Computed values

At the r2SCAN level, CuNb2O6 (Pbcn) shows a Cu rms displacement from equilibrium along a, ⟨u_a²⟩^(1/2), at 298 K of 0.073 Å, a b-axis RMS displacement of Cu at 298 K of 0.064 Å, a √⟨u_c²⟩ of Cu at 298 K of 0.089 Å, a Nb rms displacement from equilibrium along a, ⟨u_a²⟩^(1/2), at 298 K of 0.063 Å, a b-axis RMS displacement of Nb at 298 K of 0.061 Å and a √⟨u_c²⟩ of Nb at 298 K of 0.062 Å.
At the r2SCAN level, a chemically disordered alloy of Ba5NbTa3O15 (P-3m1, no. 164) shows an enthalpy of mixing of -0.3 meV atom⁻¹, a regular-solution interaction parameter of -0.008 eV per shared site, a theoretical density of 7.51 g/cc and a (V − V_Vegard)/V_Vegard of 0.0 %.
According to r2SCAN, tetragonal LaAgGa5 (P4/mmm, no. 123) has a hyperbolic window width of 0.00 eV and a mean ε2 over 800–2500 nm (interband only, no Drude term) of 51.
According to r²SCAN with HSE06 band edges, a missing O atom in ekanite (Ca2ThSi8O20) (Wyckoff site 16k, x = 0.05, y = 0.25, z = 0.37, growth conditions minimizing the defect formation energy) (remark: further charges may be stable) has an energy of formation for net charge +1 with the electron chemical potential at the VBM of -1.28 eV and an energy of formation for net charge 0 with the electron chemical potential at the VBM of 1.26 eV.
According to r2SCAN, K2AgAuH6 (I4/mmm) has a n(H 1s) per atom summed over filled states of 1.3 and an occupied H 1s band centre relative to the VBM of -3.92 eV.
According to r²SCAN+U, rhombohedral MgMnO3 (R-3, no. 148) has a magnetisation μ_0M of 0.72 T.
At the r2SCAN level, MgZnMn4S8 (C2/m) shows a maximum sphere-projected spin moment of 4.25 μB.
According to HSE06, a missing In atom in cubic ordered In0.25Al0.75Sb (P-43m, no. 215) has a (0/1-) thermodynamic transition level above the valence band edge of 0.38 eV, a (0/1-) thermodynamic transition level below the conduction band edge of 1.12 eV, a (1-/2-) thermodynamic transition level above the valence band edge of 0.68 eV and a (1-/2-) thermodynamic transition level below the conduction band edge of 0.83 eV.
According to HSE06, hexagonal Ca6CrN5 (P63/mcm, no. 193) has a theoretical energy gap of 2.02 eV.
At the r2SCAN level, the (001) surface of Bi3In5S12 (P-1) shows a surface energy of 0.29 J m⁻².
At the r²SCAN+rVV10 level, hexagonal Cs2NaBi (P63/mmc, no. 194) shows a Na–Bi nearest-neighbor distance of 3.38 Å and a Cs–Bi nearest-neighbor distance of 3.96 Å.
At the r2SCAN level, hexagonal YScB4 (P6/mmm, no. 191) shows a 450 nm reflectance of 37 %, a 550 nm reflectance of 34 %, a 633 nm reflectance of 38 % and a 650 nm reflectance of 37 %.
According to mBEEF, K2TeO4 (I4/mmm) has a theoretical energy gap of 1.67 eV.
According to r2SCAN, triclinic LAMOX (La2Mo2O9) (P1, no. 1) has a n(O 2p) per atom summed over filled states of 4.7 and an occupied O 2p band centre relative to the VBM of -2.24 eV.
At the r²SCAN+rVV10 level, monoclinic Rb3BS3 (P21/c, no. 14) (temperature: 300 K) shows a median heat-carrier MFP of 9.9 nm, a median speed of heat-carrying phonons of 1.6 km s⁻¹ and a median lifetime of the phonons responsible for heat conduction of 5.2 ps.
At the SG4 level, a (010) film of In5Ge (about 8 Å thick) shows an electron work function of 3.80 eV.
According to r2SCAN, cubic Ti3PdN (Pm-3m, no. 221) has a mean atomic volume of 13.7 Å^3/atom.
At the HSE06 level, monoclinic Ca2BiRhO6 (P21/c, no. 14) shows a theoretical E_g (direct) of 1.47 eV, a theoretical SOC-corrected band gap of 1.46 eV and a theoretical lowest direct bandgap including spin-orbit interaction of 1.46 eV.
At the r2SCAN level, tetragonal Mg5Ir2AgIn2 (P4/mbm, no. 127) shows an imaginary part of the dielectric constant due to interband transitions at 3 eV of 12 and an imaginary part of the dielectric constant due to interband transitions at 5 eV of 4.7.
At the r2SCAN level, trigonal BaSr2ZrAl2O9 (P-3m1, no. 164) ((0001)-plane biaxial strain: +1%) shows an out-of-plane strain normal to (0001) of -0.692 %.
At the r2SCAN level, La3Pd4Zn7 (C2/m) shows a G-modulus of 22.5 GPa, an E-modulus of 62.2 GPa, a Poisson ratio (ν) of 0.38, a theoretical density of 8.06 g/cc, a bulk modulus of 88.2 GPa and a universal anisotropy factor A_U of 0.68.
According to r2SCAN, orthorhombic TaCrB2 (Amm2, no. 38) has an E_form of -0.57 eV atom⁻¹.
According to HSE06, tetragonal TiMnPd6 (P4/mmm, no. 123) (remark: doubtful: it includes the strain energy of another functional's geometry) has an E_form of -0.66 eV atom⁻¹.
According to r²SCAN+rVV10, amorphous Si93Al7 oxynitride with 61% N (remark: a learned potential made the glass) has a clamped-ion relative permittivity of 3.39 and a static permittivity ε_s of 7.18.
According to r²SCAN+U, monoclinic CaY3Mn4O12 (Pm, no. 6) (temperature: 600 K) has an ω at 50% κ_ph accumulation of 78 cm-1 and an ω at 90% κ_ph accumulation of 327 cm-1.
At the PBEsol level, Pb5ZnSe6 (C2/m) (+3% uniaxial strain along [001], other dimensions held) shows an E_strain of 5.275 meV atom⁻¹ and a stress along the uniaxial loading direction (positive for tension) of 2.119 GPa.
According to r2SCAN, orthorhombic SrSbO2Cl (Cmcm, no. 63) has a mean atomic volume of 18.8 Å^3/atom.
According to HSE06, monoclinic CuIn5S8 (C2, no. 5) has a theoretical energy gap of 1.46 eV. Experiment gives CuIn5S8 (alloy, Fd-3m) a band gap of 1.28 eV (300 K, photoresponse edge of a surface barrier).
At the HSE06 level, Na at the Sr position in rhombohedral Sr2Ir3Rh (R-3m, no. 166) (sublattice concentration 1/8) shows a substitution energy E_sub of 1.09 eV.
At the r2SCAN level, rhombohedral ordered Sn0.875Si0.125 (R3m, no. 160) ((11-20)-plane biaxial strain: -0.75%) shows a DOS near E_F (about ±0.2 eV) of 0.042 states/eV per atom, an E_strain of 1.166 meV atom⁻¹ and an avg. in-plane stress (+ = tension) of -0.754 GPa.
According to r²SCAN with HSE06 band edges, N at the O position in rhombohedral CaBi2HfO6 (R3, no. 146) (Wyckoff position 9b at (0.01, 0.42, 0.78)) has a zero-phonon line energy E_ZPL for capture of an electron by the defect with charge 0 of 3.16 eV, a d_FC (electron capture, initial charge state 0) of 0.90 eV, a mean phonon energy of the q → q − 1 electron-capture transition with q = 0 of 46 meV, a lower-bound Huang-Rhys factor for capture of an electron by the defect with charge 0 of 19.8, a classical nonradiative multiphonon (NMP) barrier for electron capture in charge state 0 of 1.41 eV and an emission maximum assuming radiative electron capture by a center of charge 0 of 2.26 eV.
According to HSE06, hexagonal ScPtZn (P-62m, no. 189) has a theoretical energy gap of 0.00 eV.